DFT results

potassium sodium manganese chloride (K3Na3MnCl8) [R-3m, no. 166] / r2SCAN + SOC / spin part of the magnetisation 0.15 T
rubidium copper fluoride (Rb3CuF5) [P4/mbm, no. 127] / r2SCAN + SOC / spin part of the magnetisation 0.07 T
intermetallic VFeRh2 [P4/mmm, no. 123] / r2SCAN + SOC / spin part of the magnetisation 0.52 T
intermetallic Co2VGa [P4/mmm, no. 123] / r2SCAN + SOC / spin part of the magnetisation 0.53 T; vs experiment: Co2VGa (Fm-3m): saturation moment per atom = 0.5 μB (2 K, vibrating sample magnetometry)
iron nickel nitride (Fe3NiN) [Pm-3m, no. 221] / r2SCAN + SOC / spin part of the magnetisation 1.92 T; vs experiment: saturation moment per atom = 1.44 μB
intermetallic Co4Ir [I4/m, no. 87] / r2SCAN + SOC / spin part of the magnetisation 1.70 T
intermetallic CoNi5Pd12 [Cmmm, no. 65] / r2SCAN + SOC / spin part of the magnetisation 0.52 T
intermetallic Co2Pt [Immm, no. 71] / r2SCAN + SOC / spin part of the magnetisation 1.33 T
intermetallic Ti5Fe4Ga [P4/mmm, no. 123] / r2SCAN + SOC / spin part of the magnetisation 0.15 T
Ni4Rh [I4/m] / r2SCAN + SOC / spin part of the magnetisation 0.82 T
MnPd7Sb2 [I4/mmm] / r2SCAN + SOC / spin part of the magnetisation 0.31 T
intermetallic Co2Pt3Zn [P4/mmm, no. 123] / r2SCAN + SOC / spin part of the magnetisation 0.70 T
intermetallic MoMnIr6 [P4/mmm, no. 123] / r2SCAN + SOC / spin part of the magnetisation 0.36 T
intermetallic Fe3Ni12Ga [P4/mmm, no. 123] / r2SCAN + SOC / spin part of the magnetisation 1.14 T
intermetallic Cr3FeRh12 [P4/mmm, no. 123] / r2SCAN + SOC / spin part of the magnetisation 0.08 T
intermetallic Mn3Ni12Ag [P4/mmm, no. 123] / r2SCAN + SOC / spin part of the magnetisation 1.19 T
intermetallic FeGa4Al [I4/mcm, no. 140] / r2SCAN + SOC / spin part of the magnetisation 0.21 T
intermetallic Ti6FeNi5 [P2/m, no. 10] / r2SCAN + SOC / spin part of the magnetisation 0.12 T
chromium tantalum selenide (Cr2TaSe6) [C2/m, no. 12] / r2SCAN + SOC / spin part of the magnetisation 0.31 T
intermetallic Ti2FeNi [P4/mmm, no. 123] / r2SCAN + SOC / spin part of the magnetisation 0.07 T
MnCoIrSn [F-43m] / r2SCAN + SOC / spin part of the magnetisation 1.02 T
thallium chromium titanium chloride (TlCrTiCl6) [C2/c, no. 15] / r2SCAN + SOC / spin part of the magnetisation 0.24 T
barium nickel ruthenium arsenide (BaNiRuAs2) [I-4m2, no. 119] / r2SCAN + SOC / spin part of the magnetisation 0.06 T
Ag2HfF7 [C2/c] / r2SCAN + SOC / spin part of the magnetisation 0.10 T